Simulation summary

We ran HSE06 on Ca$_3$Li$_2$Cl$_8$ in Cmce, No. 64 and found that its calculated energy band gap is 6.94 eV.
We ran r²SCAN on Ga$_2$Ag$_4$Mg$_3$ in C2/m, No. 12 and found that its calculated energy band gap is 0.00 eV.
We ran DD-r2SCANH with spin-orbit coupling on calcium orthostannate in Pbam, No. 55 and found that its calculated energy band gap is 5.74 eV. Experiment gives Ca2SnO4 (Pbam) a band gap of 5.05 eV.
When InSc$_2$N$_3$ in Immm, No. 71 (+1% axial strain in the [100] direction) is calculated with HSE06, the calculated energy band gap is 2.26 eV.
When lanthanum dysprosium oxide in P3m1, No. 156 is calculated with HSE06 (remark: 4f levels left out), the calculated energy band gap is 5.54 eV.
When Ba$_3$N in P6$_3$/mcm, No. 193 is calculated with r2SCAN+rVV10, the calculated energy band gap is 0.00 eV. Experiment gives it a band gap of 0 eV (metallic, no gap).
When Zn$_4$MgSeTe$_4$ in Imm2, No. 44 is calculated with LDA, the calculated energy band gap is 1.09 eV.
When two-layer pseudowollastonite (calcium metasilicate) is calculated with r2SCAN+rVV10, the calculated energy band gap is 5.38 eV.
We ran HISS on CrB-type scandium monosilicide (-2% axial strain in the [010] direction) and found that its calculated energy band gap is 0.00 eV. In the lab, unstrained ScSi (Cmcm) shows a band gap of 0 eV (metallic, no gap).
When Mo$_6$Sc$_2$BiLiO$_{24}$ in P2$_1$, No. 4 is calculated with HSE06, the calculated energy band gap is 2.53 eV.
We ran DD-r2SCANH with spin-orbit coupling on U$_2$KP$_3$O$_{14}$ in Pbcn, No. 60 and found that its calculated energy band gap is 6.81 eV.
We ran r2SCAN+rVV10 on yttrium(III) telluride in R$\bar{3}$m, No. 166 and found that its calculated energy band gap is 1.22 eV.
We ran HSE06 on PtTmAs in P6$_3$/mmc, No. 194 (remark: 4f levels left out) and found that its calculated energy band gap is 0.00 eV.
We ran HSE06 on BiSnBS4 in P21 and found that its calculated energy band gap is 2.05 eV.
When SnPdSe in Pca2$_1$, No. 29 is calculated with HSE06, the calculated energy band gap is 0.00 eV.
We ran HSE06 on CrLi$_2$S$_3$ in C2/c, No. 15 and found that its calculated energy band gap is 0.00 eV.
When VCr$_3$O$_6$ in R$\bar{3}$, No. 148 is calculated with r2SCAN+U, the calculated energy band gap is 1.21 eV.
When C16H15NO5 in P21 is calculated with HSE06, the calculated energy band gap is 4.19 eV.
When Zn$_4$Mg$_3$O$_7$ in R3m, No. 160 ((0001)-plane biaxial strain: +2%) is calculated with HSE06, the calculated energy band gap is 2.95 eV.
We ran HSE06 on SnMoW in I4/mmm, No. 139 (at 3 GPa) and found that its calculated energy band gap is 0.00 eV.
When B$_6$O$_7$N$_5$H$_{11}$ in P2$_1$, No. 4 is calculated with HSE06+D3, the calculated energy band gap is 6.35 eV.
When CuIrHf in Cmcm, No. 63 (+1.6% biaxial strain parallel to (010), zero out-of-plane strain) is calculated with HSE12+SOC, the calculated energy band gap is 0.00 eV.
When K$_3$HCl$_2$ in P$\bar{3}$m1, No. 164 (-0.75% axial strain in the [11$\bar{2}$0] direction) is calculated with M05, the calculated energy band gap is 5.60 eV.
When Nb$_2$S in P4/nmm, No. 129 (+2% axial strain in the [110] direction) is calculated with rev-vdW-DF2, the calculated energy band gap is 0.00 eV.
When SrSb$_2$Se$_4$ in Cmcm, No. 63 is calculated with r2SCAN+rVV10, the calculated energy band gap is 0.28 eV.
We ran BEEF-vdW on TiZnBaSe$_4$ in P4/nbm, No. 125 and found that its calculated energy band gap is 1.73 eV.
We ran TASK on Nb$_2$SrO$_5$ in Cmmm, No. 65 and found that its calculated energy band gap is 0.00 eV.
When Cu$_3$OCl in P2$_1$3, No. 198 is calculated with HSE06, the calculated energy band gap is 2.59 eV.
We ran r2SCAN0 on chalcopyrite silver aluminum telluride and found that its calculated energy band gap is 3.10 eV. Experiment gives AgAlTe2 (I-42d) a band gap of 2.35 eV (chalcopyrite).
When BiCa$_4$SbO in I4mm, No. 107 is calculated with GW (G0W0 from r2SCAN), the calculated energy band gap is 2.06 eV.
We ran r²SCAN on AlGaN$_2$ in C2/m, No. 12 and found that its calculated energy band gap is 2.56 eV.
When Ga2AlAs3 in C2221 is calculated with HSE06, the calculated energy band gap is 1.84 eV.